The point defect V_Hg in HgBeSe2 [Pna21] was studied in r2SCAN with HSE06 band edges (remark: further charges may be stable), where its (+2/0) level relative to the valence band maximum equals 0.32 eV, its (+2/0) level's depth below the conduction band minimum equals 1.60 eV, its (−1/−2) level relative to the valence band maximum equals 0.68 eV and its (−1/−2) level's depth below the conduction band minimum equals 1.24 eV.
Within r2SCAN+rVV10, amorphous Hf82Ta18 oxide (remark: a learned potential made the glass) is found to have a mean Born effective charge of hafnium of 5.08 e, a mean Born effective charge of oxygen of -2.50 e and a mean Born effective charge of tantalum of 5.90 e.
Within DFT (PBEsol), K2VCl3F [Immm] (AFM stacking of FM (110) layers) is found to have a V/N of 22 Å³ per atom.
KOsCl6 [R-3] was studied in r2SCAN+rVV10, where its V_zz(K) equals -0.74 ×10²¹ V/m², its η of the EFG at K equals 0.00, its absolute value of eQV_zz/h at the potassium nucleus equals 1.08 MHz, its highest-frequency K NQR line equals 0.541 MHz, its V_zz(Cl) equals 18.6 ×10²¹ V/m² and its η of the EFG at Cl equals 0.07.
Li5AtCl4 [P3m1] was studied in r2SCAN meta-GGA, where its distance to the convex hull equals 39 meV per atom, its volumetric mass density equals 2.75 g/cm³ and its formation energy with SOC equals -1.827 eV per atom.
BaSc4Al5 [P4/mmm] was studied in r2SCAN meta-GGA, where its ⟨q_Bader⟩(Ba) equals 0.89 e, its ⟨q_Bader⟩(Sc) equals 1.29 e and its ⟨q_Bader⟩(Al) equals -1.21 e.
Within r2SCAN+rVV10, Cs2NbSCl5 [I4mm] is found to have a m_n* parallel to the (001) plane of 1.7 m₀ and an electron effective mass m_e* along the c direction of 17 m₀.
Within r2SCAN meta-GGA, LaYPtPd [F-43m] is found to have an average DOS within approximately ±0.2 eV of the Fermi level of 0.608 states/eV per atom, an average Fermi velocity of 6.288 10⁵ m/s, a direction-averaged Drude plasma frequency of 5.471 eV and a ρ_0λ averaged over transport directions of 10.95 10⁻¹⁶ Ω m².
a crystalline Zr3AlN4/a-HfSiO4 gate stack, with 4.5 interfacial O atoms per nm² was studied in r2SCAN meta-GGA (remark: a learned potential made the glass; this method failed its lab check), where its metal gate effective work function equals 4.140 eV.
Within r2SCAN meta-GGA, a (110) slab of fresnoite-type barium titanium germanate [P4bm] (terminated by half a layer of O over Ba, from the bulk band edges) is found to have a surface electron affinity (EA) of 1.7 eV.
Within r2SCAN meta-GGA, EuMgNiH4 [P213] is found to have an average electron effective mass of 1.30 m₀.
Electrons in the conduction band of AgCuGa2Se4 [I-4] was studied in r2SCAN+SOC (remark: The undoped crystal's own electrons and holes change the coefficient by 10 μV/K or more up to 10¹⁸ per cm³ at 900 K, and the second set's often at heavier doping and lower temperature too. Those values hang on the gap, and on giving electrons and holes the same relaxation time. r2SCAN usually makes a gap too narrow. HSE06 gives these bands a gap of 1.28 eV), where its S at carrier concentration 1e+18 cm⁻³ and T = 600 K equals -280 μV K⁻¹ and its S at carrier concentration 1e+19 cm⁻³ and T = 600 K equals -119 μV K⁻¹.
Within r2SCAN+rVV10, HfTe5 [Cmcm] is found to have an absorptive part of the interband relative permittivity at 3 eV of 7.6 and an absorptive part of the interband relative permittivity at 5 eV of 9.3.
Within r2SCAN+rVV10, SrAgBi [P63/mmc] (remark: has imaginary modes; without LO-TO splitting) is found to have a highest optical phonon frequency at Γ of 142 cm⁻¹.
silicon tetrafluoride (SiF4) [I4/mmm] was studied in optB86b-vdW, where its magnetic moment per atom equals 0.0 Bohr magnetons per atom.
FeGa2(PO4)3 [C2] was studied in r2SCAN+U and HSE06, where its elastic modulus c46 equals -5.3 GPa.
HgCd2NpO6 [R3] was studied in r2SCAN meta-GGA, where its calculated band gap E_g equals 1.8 eV.
CrO(PO4) [Pnma] was studied in r2SCAN+U, where its m_e* along b equals 9.4 m₀, its electron effective mass along a equals 12 m₀ and its electron effective mass m_e* along the c direction equals 15 m₀.
In experiments on YPO4 (I41/amd), the highest zone-centre phonon is 1056 cm⁻¹ (295 K, micro-Raman). monazite-type yttrium phosphate was studied in r2SCAN meta-GGA (remark: without LO-TO splitting), where its highest optical phonon frequency at Γ equals 1108 cm⁻¹.
C20H15BrN2OS [P-1] was studied in r2SCAN+rVV10, where its V/N equals 11 Å³ per atom.
CdZn3Se4 [R3m] (pressure: 3 GPa) was studied in HSE06 hybrid DFT, where its V/N equals 23 Å³ per atom.
A freestanding sheet of WReS4 [P-1] (1 ML) was studied in rVV10, where its surface electron affinity (EA) equals 5.8 eV.
Within r2SCAN+rVV10, amorphous C65B29N6 at 2.743 g/cm³ (remark: a learned potential made the glass) is found to have a 300 K min. thermal conductivity (Cahill-Pohl) of 1.9 W/(m K), a high-temperature amorphous limit of thermal conductivity (Cahill–Pohl) of 4.5 W/(m K), a v_L of 13.7 km s⁻¹ and a transverse sound speed c_T of 7.99 km s⁻¹.
Within r2SCAN+rVV10, non-crystalline Ge48Sb14Te38 (remark: a learned potential made the glass; this method failed its lab check; its conductivities tend to be low) is found to have a k_AF (T = 300 K) of 0.169 W/(m K) and a thermal diffusivity (300 K) of 0.127 mm²/s.
A (0001) slab of Zr8C5N3 [R-3m] (terminated by CN (out of CN3) over 4 Zr) was studied in r2SCAN meta-GGA, where its work function φ equals 5.2 eV.
Within r2SCAN meta-GGA, Ba8IrAu2 [C2/m] is found to have a Fermi-level density of states g(E_F) in the presence of SOC of 0.64 per eV per atom.
Be(0001)/CoSi(001) (FeSi structure) was studied in r2SCAN+rVV10, where its work of separation W_sep equals 3.06 J m-2, its work of adhesion (capped at twice the metal surface energy) equals 3.06 J m-2, its equilibrium contact angle equals 58 deg and its interfacial separation equals 1.74 angstrom.
ScV5 [Cmmm] was studied in HSE06 hybrid DFT, where its V/N equals 15 Å³ per atom.
KCdSbTe3 [P21/m] was studied in r2SCAN+rVV10, where its V_zz(K) equals 0.31 ×10²¹ V/m², its η of the EFG at K equals 0.15, its absolute value of eQV_zz/h at the potassium nucleus equals 0.454 MHz, its highest-frequency K NQR line equals 0.228 MHz, its V_zz(Cd) equals -2.96 ×10²¹ V/m² and its η of the EFG at Cd equals 0.63.
Within r2SCAN+rVV10, Mg2TeS [R3m] (T = 600 K) is found to have an ω at 50% κ_ph accumulation (100 nm grains) of 63 cm⁻¹ and an ω at 90% κ_ph accumulation (100 nm grains) of 148 cm⁻¹.
Within PET-OMAD-S (machine-learned potential), the point defect P_Se in Ag3AuSe2 [I4132] (1 out of 8) is found to have a substitutional energy of 0.7 eV.
Within r2SCAN meta-GGA, pyrite-type copper disulfide is found to have a volume-normalized absorption cross section of a small nanosphere in water (400–700 nm) of 11 μm²/μm³ and a volume-normalized absorption cross section of a small nanosphere in water (700–1350 nm) of 26 μm²/μm³.